Computed values

Gd3O6Sc (space group Cmc21, No. 36) (at 600 K) was studied in r²SCAN, where its median mean free path of heat-carrying phonons equals 23 nm, its median phonon group velocity (heat-carrying modes) equals 2.7 km s⁻¹ and its median phonon scattering time for heat-carrying modes equals 7.1 ps. C6H6CuN5 (space group Pmmn, No. 59) was studied in r2SCAN+rVV10 (remark: elastically unstable), where its stiffness matrix element C11 equals 32.5 GPa, its stiffness matrix element C12 equals 6.0 GPa, its stiffness matrix element C13 equals 7.1 GPa, its stiffness matrix element C22 equals 19.3 GPa, its stiffness matrix element C23 equals 14.0 GPa and its stiffness matrix element C33 equals 21.3 GPa. Within HSE06, Co4Cu3O12Tl (space group Im-3, No. 204) is found to have a calculated bandgap energy of 1.9 eV. Hg3I3Sb (space group Pm, No. 6) was studied in r²SCAN, where its lowest zone-centre optic mode frequency (negative when imaginary) equals 12.41 1/cm. AgFrLa2S4 (space group Cmcm, No. 63) was studied in r2SCAN+rVV10, where its Ag–S nearest-neighbor distance equals 2.53 Å, its La–S nearest-neighbor distance equals 2.87 Å and its Fr–S nearest-neighbor distance equals 3.43 Å. Ni5RuZn4 (space group P4/mmm) was studied in r²SCAN, where its reflectivity at 450 nm equals 58 %, its reflectivity at 550 nm equals 64 %, its reflectivity at 633 nm equals 65 % and its reflectivity at 650 nm equals 65 %. Within r2SCAN+rVV10, Ta2OTe4Br10 (space group P-1) is found to have a tantalum 5d occupation number per atom of 2.9, an occupied Ta 5d band center relative to the valence band maximum of -3.39 eV, an oxygen 2p occupation number per atom of 4.7, an occupied O 2p band center relative to the valence band maximum of -4.70 eV, a tellurium 5s occupation number per atom of 1.9 and an occupied Te 5s band center relative to the valence band maximum of -10.64 eV. BaCaF6Zn (space group Imma, No. 74) was studied in r²SCAN, where its total (electronic + ionic) dielectric constant equals 14. Within r²SCAN, CoNiV6 (space group Pm-3, No. 200) is found to have an unscreened Drude ħω_p of 2.67 eV, an energy of the lowest plasmon mode of 11.70 eV, a −ε′/ε″ (633 nm) of 0.35, a fraction of incident sunlight absorbed by an opaque specimen of 31 %, a luminous transmittance of a 10 nm thick film of 12 % and an average interband ε₂ between 800 and 2500 nm of 72. Within HSE06, Bi2Hf31O88Ti11 (space group P1, No. 1) is found to have a calculated bandgap energy of 1.9 eV. P21/m NbSe3(10-1) on P63/mmc NiAs(10-10) was studied in r2SCAN+rVV10, where its work of separation equals 0.419 J m-2, its shortest nearest-neighbour distance across the interface equals 2.55 Å and its junction contact potential equals -0.341 eV. Within GW (G0W0 from r2SCAN), strontium zinc tantalate (space group P-3m1, No. 164) is found to have a calculated minimum direct band gap of 5.90 eV, a QP weight at the VBM of 0.77, a quasiparticle residue at the bottom of the conduction band of 0.82, a calculated Eg^SOC of 5.49 eV and a calculated lowest direct energy gap with spin–orbit effects of 5.78 eV. Within PBEsol, C15 Cr2Nb (space group Fd-3m, No. 227) is found to have a V/N of 14 Å³ per atom. As measured, it has a volume of 14.13 Å³/atom (diffraction). AgAuSe4 (space group P21/m, No. 11) was studied in r2SCAN+rVV10, where its Fermi-level density of states equals 0.010 per eV per atom. Within G0W0 from r2SCAN, BaLu2Te4 (space group Pnma, No. 62) is found to have a calculated QP gap at the G0W0 level of 1.80 eV. Within r²SCAN, barium gallate (space group Fd-3m, No. 227) is found to have a total (electronic + ionic) dielectric constant of 15. Within r2SCAN with HSE06 band edges, Fe incorporated on the Ga sublattice in silver gallium germanium sulfide (space group I-4, No. 82) (remark: further charges may be stable) is found to have a number of unpaired electrons in the 0 charge state of 5 and a number of unpaired electrons in the -1 charge state of 4. An Y-on-Zr antisite in O12Y4Zr3 (space group P-1, No. 2) (site 2i at 0.15 0.6 0.33) was studied in HSE06, where its E(+/-) - E_VBM equals 0.91 eV and its E_CBM - E(+/-) equals 4.91 eV. Cl8KNpSr2 (space group P2/m, No. 10) was studied in r2SCAN+U, where its absolute value of the spin moment μS at the Np site (SOC included) equals 3.58 Bohr magnetons and its total spin magnetic moment with spin-orbit coupling equals 3.88 μB per formula unit. Nd5P8Th3 (space group R-3m, No. 166) was studied in r2SCAN+rVV10 (remark: 4f moments left out), where its total magnetic moment per atom equals 0.0 μ_B/atom. ErRh2Si2 (space group I4/mmm, No. 139) was studied in r²SCAN, where its PDOS(EF) of erbium 5d orbitals per eV per atom of Er equals 0.65, its PDOS(EF) of rhodium 4d orbitals per eV per atom of Rh equals 0.39 and its PDOS(EF) of silicon 3p orbitals per eV per atom of Si equals 0.24. Within SevenNet-0 (machine-learned potential), Cu6Zn (space group R-3, No. 148) is found to have a ΔEf of 0.0 eV atom⁻¹. Fe4(PO4)3 (space group Cc) was studied in r2SCAN+U shifted to the HSE06 gap, where its static refractive index n(0) equals 1.83, its electronic dielectric constant equals 3.35, its n at 589 nm equals 1.83, its long-wavelength birefringence equals 0.089, its birefringence at 589 nm equals 0.107 and its photon energy at which the direct absorption coefficient reaches 1 μm⁻¹ equals 1.31 eV. Within r2SCAN+rVV10, zirconium disulphide (space group R-3m, No. 166) is found to have a shear modulus μ of 19.4 GPa, a Young's modulus of elasticity of 49.4 GPa, a Poisson's ratio of 0.27, a theoretical density of 3.67 g cm⁻³, a hydrostatic bulk modulus of 27.2 GPa and a universal elastic anisotropy index of 13. Experiment gives ZrS2 (C6 (CdI2 type), P-3m1) a density of 3.87 g/cm³ (298 K). Experiment gives ZrS2 (P-3m1) a bulk modulus of 32.7 GPa (powder, synchrotron XRD without pressure medium).